DFT results

formula	symmetry	system	theory	result	expt.
monoclinic CsBiN	C2/m, no. 12	ε_biax = +2% in the (010) plane	r2SCAN+SOC	volume 39 Å³ per atom	-
rhombohedral ordered Cd0.6Hg0.4Se0.8Te0.2	R3m, no. 160	-	r2SCAN+rVV10	volume 30 Å³ per atom	-
tetragonal Ta2S	P4/nmm, no. 129	-	r2SCAN+rVV10	volume 17 Å³ per atom	Ta2S (Pbcm): volume 17.35 Å³/atom (diffraction)
tetragonal MgLa2Pd2	P4/mbm, no. 127	neutral helium interstitial defect (He_i), 30-atom cell, chemical potentials of the pure elements	PBEsol	formation energy 1.3 eV	-
monoclinic V2Ta3Si4	P21/c, no. 14	-	PET-OMat-S (machine-learned potential)	volume 15 Å³ per atom	-
tetragonal Sn (100) deposited on cubic ZnAl2O4 (111)	-	-	r2SCAN+rVV10	shortest distance across 2.20 Å	-
monoclinic GdY3S6	P21/m, no. 11	-	r²SCAN	Curie Weiss temperature 2.6 K	-
KNa2HfF8	P2/m	-	r²SCAN	energy above hull 50 meV/atom; cohesive energy 4.59 eV/atom; density 3.73 g/cm³; formation energy with spin-orbit coupling -3.222 eV/atom	-